Calculated properties

| formula | space group | system | method | remark | result | measured |
|---|---|---|---|---|---|---|
| CTe2 | Pa-3 | - | MGGAC | - | calculated smallest direct gap 1.632 eV | - |
| InIrRuZr | F-43m | - | r²SCAN | - | states at Fermi level with spin-orbit coupling 0.08 per eV per atom | - |
| SnRhIrHf | I-4m2 | - | HSEsol | doubtful | density of states within about 0.4 eV of the Fermi level 0.128 states/eV per atom | - |
| Tl2NiO4 | Ima2 | - | r2SCAN+U | - | energy above hull 172 meV/atom; density 9.05 g/cm³; formation energy with spin-orbit coupling -0.776 eV/atom | - |
| Zn3Hg2MgS6 | P3m1 | - | PET-OMAD-S+D3(BJ) (machine-learned potential) | - | lowest optical phonon at the zone centre (negative if imaginary) 19.05 cm⁻¹; mean lattice thermal conductivity at 300 K 1.821 W/(m K); lattice thermal conductivity across the c axis at 300 K 2.529 W/(m K); lattice thermal conductivity along the c axis at 300 K 0.407 W/(m K); mean lattice thermal conductivity at 300 K with a single isotope of each element 1.876 W/(m K) | - |
| AgYSr2Se4 | P2/m | - | r2SCAN+rVV10 | - | highest phonon frequency 223 cm-1; highest longitudinal phonon frequency at gamma 223 cm-1; mean phonon frequency 114 cm-1; Debye temperature of the mean phonon frequency 219 K; widest phonon gap 0 cm-1; zero point energy 21.3 meV/atom | - |
| ZnAu4Mg2Ge | R-3m | - | r²SCAN | - | volume 17.1 Å³/atom | - |
| Si3Cl8 | F-43c | - | r2SCAN+rVV10 | - | bulk modulus 9 GPa | - |
| MgTe | R3m | - | r²SCAN | - | volume 33.8 Å³/atom | MgTe (P63mc): volume 32.42 Å³/atom (diffraction) |
| Ba5As3 | P63/mcm | (0001) surface, ending in half a plane of Ba over Ba3As3, from the bulk band edges | r2SCAN+rVV10 | - | surface electron affinity 1.95 eV | - |
| La2MgGa3Al4 | P-4m2 | - | r²SCAN | - | unscreened plasma energy of free electrons 3.91 eV; least unscreened plasma energy over polarisations 3.58 eV; lowest plasmon 13.28 eV; plasmonic quality −ε1/ε2 at 633 nm 0.04; sunlight absorbed by an opaque piece 38 %; daylight through a 10 nm film 18 % | - |
| Ga3Mg5La | Cmcm | - | r²SCAN | - | permittivity at 633 nm (ε1) -6.5; permittivity at 633 nm (ε2) 24 | - |